- A15 triniobium aluminide: HSE06+D3 Debye temperature 279 K; vs observed: Debye temperature 283 K (calorimetric, low-temperature specific heat)